Simulation summary

r2SCAN+rVV10 gives triclinic ScPS<sub>4</sub> (scandium thiophosphate) (space group P-1) a phonon entropy at 50 K of 13.2 J/(mol K), a phonon entropy at 100 K of 43.2 J/(mol K), a phonon entropy at 200 K of 103.8 J/(mol K), a phonon entropy at 298 K of 150.6 J/(mol K), a phonon entropy at 600 K of 246.0 J/(mol K) and a phonon entropy at 1000 K of 320.4 J/(mol K).

r2SCAN+DMFT at 600 K with U = 7 eV and a fixed double counting, paramagnetic gives tetragonal Ti<sub>4</sub>MnBi<sub>2</sub> intermetallic (space group I4/mcm) (u: 7.0, double counting: fixed, bands: r2scan, kelvin: 600) a DMFT spectral gap in the paramagnetic state of 0.0 eV, a DMFT mass renormalization of 1.49, an electronic specific heat coefficient γ per formula unit from dynamical mean-field theory of 29.8 mJ/(mol K²), a largest long-lived local moment along one axis in paramagnetic DMFT of 0.43 μB and a largest instantaneous local magnetic moment along one axis from DMFT of 2.08 μB. Experimentally, Ti4MnBi2 (I4/mcm) has a band gap of 0 eV (a metal, no gap) and a Sommerfeld coefficient of 56.98 mJ/(mol K²) (above the magnetic order at 1.9 K, from 10 to 18 K, from the heat capacity, on a single crystal).

r2SCAN+rVV10, harmonic, at constant volume predicts that tetragonal AlGe<sub>2</sub>Bi (space group I-42d) has a r2SCAN harmonic phonon heat capacity at 298 K of 92.4 J/(mol K).

r2SCAN+rVV10 gives CoCrSe4 (space group C2/m) an energy above hull (E<sub>hull</sub>) of 87 meV per atom, a cohesive energy (E<sub>coh</sub>) of 3.70 eV per atom, a DOS at the Fermi level of 0.56 per eV per atom, an unrenormalized Sommerfeld coefficient γ<sub>0</sub> of 7.98 mJ/(mol K²) and a density of 6.17 g cm⁻³.

DFT (r2SCAN) predicts that tetragonal MgPd<sub>5</sub>In<sub>4</sub> intermetallic (space group P4/mmm) has an energy above hull (E<sub>hull</sub>) of 25 meV per atom, a cohesive energy (E<sub>coh</sub>) of 3.78 eV per atom, a DOS at the Fermi level of 0.33 per eV per atom, an unrenormalized Sommerfeld coefficient γ<sub>0</sub> of 7.8 mJ/(mol K²) and a density of 9.85 g cm⁻³.

r2SCAN+U, harmonic gives NiAu3O6 (space group P3121) an ω<sub>upper</sub>/ω<sub>lower</sub> of the lowest-lying phonon gap (r2SCAN+U, 1 if none) of 1.07, a vibrational zero-point energy at the r2SCAN+U level of 69.3 meV per atom and a lattice vibrational entropy at 298 K from r²SCAN+U harmonic phonons of 202 J/(mol K).

DFT (r2SCAN) gives tetragonal Co<sub>5</sub>B<sub>2</sub>P (space group I4/mcm) an energy above hull (E<sub>hull</sub>) of 62 meV per atom, a cohesive energy (E<sub>coh</sub>) of 5.18 eV per atom, a DOS at the Fermi level of 0.47 per eV per atom, an unrenormalized Sommerfeld coefficient γ<sub>0</sub> of 8.80 mJ/(mol K²) and a density of 7.89 g cm⁻³.

PBEsol+DMFT predicts that Co2GaGe (space group Fm-3m) (+4.5% biaxial strain in the (001) plane) has a Sommerfeld coefficient γ of 15.452 mJ/(mol K²).

r2SCAN with the coupling to phonons predicts that L12 LaSn3 (space group Pm-3m) has a r2SCAN Sommerfeld coefficient of 12.91 mJ/(mol K²). As measured, LaSn3 (Pm-3m) has a Sommerfeld coefficient of 11.6 mJ/(mol K²).

PBEsol+DMFT predicts that cubic MgHfPd<sub>2</sub> intermetallic (space group Fm-3m) has a Sommerfeld coefficient γ of 5.520 mJ/(mol K²).

r2SCAN+rVV10, harmonic, at constant volume predicts that orthorhombic AlAs (aluminum arsenide) (space group Pbam) has a r2SCAN harmonic phonon heat capacity at 298 K of 43.8 J/(mol K). Measurements on AlAs (zincblende, F-43m) find a heat capacity of 45.8 J/(mol K) (single crystal).

DFT (r2SCAN) gives CuAl with Ag on 1 of 10 Cu sites and Pb on 5 of 10 Al sites (remark: it fails the test of stability) a reaction volume change ΔV/V<sub>0</sub> (elements → compound) of 1.26 %, an enthalpy of formation from the elements of 0.0374 eV/atom and a reaction energy for formation from competing phases of 0.1998 eV/atom.